{"compound": "Rb2WO4", "space_group": "C2/m", "system": "(100) surface, ending in Rb over O", "method": "r2SCAN", "directionally averaged tensile surface stress [N/m]": 0.1}
{"compound": "ZnInAsSe", "space_group": "R3m, No. 160", "system": "free holes", "method": "r2SCAN+SOC", "remark": "The undoped crystal's own electrons and holes change the coefficient by 10 μV/K or more up to 10¹⁹ per cm³ at 900 K, and the second set's often at heavier doping and lower temperature too. Those values hang on the gap, and on giving electrons and holes the same relaxation time. r2SCAN usually makes a gap too narrow. HSE06 gives these bands a gap of 0.90 eV", "maximum power factor divided by relaxation time at 300 K with a Seebeck coefficient magnitude of at least 100 μV/K [×10¹⁰ W/(m K² s)]": 3.6}
{"compound": "AuAg2Zn", "space_group": "P4/mmm", "method": "PET-OMAD-S (machine-learned potential)", "elastic stiffness c44 [GPa]": 44.56, "VRH Poisson's ratio": 0.363, "longitudinal sound speed in the polycrystalline material [km/s]": 3.685, "vt (polycrystal) [km/s]": 1.710, "θD from elastic constants [K]": 227.9}
{"compound": "BiFe2Cl8", "space_group": "C2/m, No. 12", "method": "HSE06", "maximum absolute local magnetic moment on Fe (atomic-sphere integration) [μ_B]": 3.69, "maximum absolute local magnetic moment on Cl (atomic-sphere integration) [μ_B]": 0.13}
{"compound": "h-holmium manganite", "expt.": "optical gap 1.35 eV (powder, absorption edge)", "method": "HSE06+D3", "remark": "4f levels left out", "theoretical Eg (direct) [eV]": 2.71}
{"compound": "VCo5Ga6", "space_group": "Immm, No. 71", "system": "biaxial ε∥ = +3%, (010) plane", "method": "PBEsol+DMFT", "largest paramagnetic-state d-shell local moment at long times [μ_B]": 1.875, "max. d-shell μ_inst [μ_B]": 2.522}
{"compound": "BaSrCaIn2Sb4", "space_group": "Cm, No. 8", "system": "superlattice with 1/1 periodicity", "method": "HSE06", "density of states N(E) averaged over approximately EF ± 0.4 eV [states/eV per atom]": 0.155}
{"compound": "W2Mo2Si7Ge", "space_group": "I4mm, No. 107", "system": "at 1.5 GPa", "method": "PET-MAD-S 1.6 (machine-learned potential)", "cell volume per atom [Å^3/atom]": 13.4}
{"compound": "Cs2Cd2Te2Se", "space_group": "C2/m, No. 12", "method": "r2SCAN+rVV10", "energy separation ΔE to the next valence band [eV]": 0.17}
{"compound": "MgZrAu4", "space_group": "C2/m, No. 12", "method": "r2SCAN", "worst-axis resistivity scaling figure of merit ρ0 × λ [×10⁻¹⁶ Ω m²]": 23.7}
{"compound": "CeThS4", "space_group": "P4/mmm, No. 123", "method": "r2SCAN shifted to the HSE06 gap", "theoretical optical absorption onset relative to Eg [eV]": 0.42, "direct absorption edge (α = 10 μm⁻¹) [eV]": 2.13, "absorption coefficient at 589 nm from direct transitions [per μm]": 6.1, "limiting efficiency of a 0.5-micrometre-thick solar cell based on the direct absorption spectrum [%]": 17.2}
{"compound": "Sr3Pd3Sb", "space_group": "Cmcm", "method": "r2SCAN", "occupation n_4d per Pd atom": 9.6, "DOS-weighted average of E − EF over occupied Pd 4d states [eV]": -2.80, "occupation n_5s per Sb atom": 1.7, "DOS-weighted average of E − EF over occupied Sb 5s states [eV]": -9.61, "occupation n_5p per Sb atom": 4.1, "DOS-weighted average of E − EF over occupied Sb 5p states [eV]": -2.97}
{"compound": "TeO3", "space_group": "R-3c", "system": "+1.6% biaxial strain in the (10-10) plane, other dimensions held", "method": "r2SCAN", "lowest zone-center optical phonon frequency (negative if imaginary) [1/cm]": 216.5, "orientationally averaged electronic relative permittivity εr,∞": 4.677, "polarization-averaged long-wavelength refractive index": 2.163}
{"compound": "C20H15N3O2", "space_group": "P-1", "method": "r2SCAN+rVV10 shifted to the HSE06 gap", "direct absorption edge (α = 1 μm⁻¹) [eV]": 3.29, "theoretical optical absorption onset relative to Eg [eV]": 0.03, "direct absorption edge (α = 10 μm⁻¹) [eV]": 3.66, "absorption coefficient at 589 nm from direct transitions [per μm]": 0.00, "limiting efficiency of a 0.5-micrometre-thick solar cell based on the direct absorption spectrum [%]": 2.1}
{"compound": "barium orthostannate", "space_group": "Pbam, No. 55", "method": "SevenNet-l3i5 (machine-learned potential)", "Hill shear modulus [GPa]": 37.95, "VRH Young's modulus [GPa]": 100.2, "VRH Poisson's ratio": 0.320, "longitudinal sound speed in the polycrystalline material [km/s]": 4.811, "vt (polycrystal) [km/s]": 2.477, "θD from elastic constants [K]": 317.8}
{"compound": "Rb2PdF3Cl", "space_group": "Amm2, No. 38", "method": "r2SCAN", "volumetric mass density [g/cm3]": 3.911, "average nearest-neighbour interatomic distance [angstrom]": 2.270, "unit-cell edge length a [angstrom]": 3.805, "b lattice parameter [angstrom]": 9.940, "c-axis length [angstrom]": 8.302, "mean Rb-site bond distance (CN = 6) [angstrom]": 2.886}
{"compound": "CaY2Te4", "space_group": "Cmcm", "method": "r2SCAN+rVV10", "Bader partial charge averaged over Ca sites [e]": 1.50, "Bader partial charge averaged over Y sites [e]": 1.87, "Bader partial charge averaged over Te sites [e]": -1.31}
{"compound": "AuGaS2", "space_group": "Cc, No. 9", "system": "F-on-S substitution (FS), lattice site 4a (0.17 0.38 0.18), growth environment most favourable for its incorporation", "method": "r2SCAN with HSE06 band edges", "remark": "further charges may be stable", "E_f(q = +1, EF = E_VBM) [eV]": 1.00, "E_f(q = -1, EF = E_VBM) [eV]": 2.92, "E_f(q = -2, EF = E_VBM) [eV]": 4.94, "E_f(q = -3, EF = E_VBM) [eV]": 6.87}
{"compound": "stillwellite-type BaBAsO5", "method": "HSE06", "theoretical band gap Eg [eV]": 5.82}
{"compound": "SrPa(BO3)2", "space_group": "R-3, No. 148", "method": "r2SCAN", "n-type DOS effective mass [m0]": 1.1, "NC (300 K) [cm⁻³]": 3e+19, "splitting between the lowest CB and the next like-spin CB [eV]": 0.63, "E_CBM(opposite spin) − E_CBM [eV]": 0.38, "density of states effective mass of holes [m0]": 36, "hole effective density of states (Nv) at 300 K [cm⁻³]": 5.5e+21}
{"compound": "dibarium silicide", "space_group": "Pnma, No. 62", "method": "HSE06+SOC", "Seebeck tensor component Scc at 300 K without doping [μV K⁻¹]": -122, "Seebeck tensor component Scc at 600 K without doping [μV K⁻¹]": -88}
{"compound": "Mg30MnSnO32", "space_group": "P4/mmm, No. 123", "method": "r2SCAN+U", "energy above hull (E_hull) [meV per atom]": 69, "volumetric mass density [g/cm3]": 3.80, "formation energy with SOC [eV/atom]": -2.896}
{"compound": "orthorhombic barium metasilicate", "method": "r2SCAN", "Frohlich constant for electrons": 3.62, "electron polaron binding energy Ep [meV]": 149, "electron polaron effective mass [m0]": 0.99, "valence-band Fröhlich constant": 17.4, "mean polar LO phonon energy [meV]": 39}
{"compound": "Nb3B4", "space_group": "Immm", "system": "at 600 K", "method": "r2SCAN", "frequency at which the normalised accumulated lattice thermal conductivity reaches 50% [1/cm]": 161, "frequency at which the normalised accumulated lattice thermal conductivity reaches 90% [1/cm]": 224}
{"compound": "silicon", "system": "Ge–vacancy pair (VSi–GeSi)", "method": "HSE06", "remark": "the host may rearrange around Ge_Si–v_Si(-2); the host may rearrange around v_Si(-2)", "Eb for Fermi energy at the conduction band edge (positive if bound) [eV]": 0.18}
{"compound": "CuSCN", "space_group": "P63mc", "system": "interstitial Cu, in equilibrium with the phases into which the crystal would decompose", "method": "r2SCAN with HSE06 band edges", "formation energy with the Fermi level at midgap [eV]": 1.89}
{"compound": "Ba8PdAu4", "space_group": "R-3m, No. 166", "method": "r2SCAN", "cell volume per atom [Å^3/atom]": 44.8}
{"compound": "Ba3BeON2", "space_group": "P4/mmm, No. 123", "method": "r2SCAN", "n-type DOS effective mass [m0]": 0.74, "NC (300 K) [cm⁻³]": 1.6e+19, "E_CB2 − E_CB1 [eV]": 0.99, "hole eff. mass [m0]": 1.0, "density of states effective mass of holes [m0]": 2.7, "hole effective density of states (Nv) at 300 K [cm⁻³]": 1.1e+20}
{"compound": "TiHg2", "space_group": "P63/mmc", "system": "no spin", "method": "r2SCAN", "ΔHf [eV/atom]": 0.09}
{"compound": "Nb2N3", "space_group": "Pnma, No. 62", "method": "r2SCAN", "remark": "metallic, and in good metals electrons carry most of the heat", "bulk-to-shear modulus ratio": 2.18, "longitudinal acoustic velocity [km/s]": 8.34, "shear wave velocity [km/s]": 4.45, "mean sound speed [km/s]": 4.97, "T_Debye [K]": 687, "κph,min [W/mK]": 2.1}
{"compound": "hexagonal Sr3GaN3(0001) grown on β-PbF2(111)", "method": "r2SCAN+rVV10", "work of separation per unit area [J/m2]": 1.37, "shortest interatomic distance across the interface [angstrom]": 2.43, "interfacial dipole [eV]": -0.810}
{"compound": "RbZn2NpCl8", "space_group": "R-3, No. 148", "method": "r2SCAN+U", "valence band edge splitting ΔEv between spin channels [eV]": 0.99, "opposite-spin conduction band edge above the CBM [eV]": 0.81}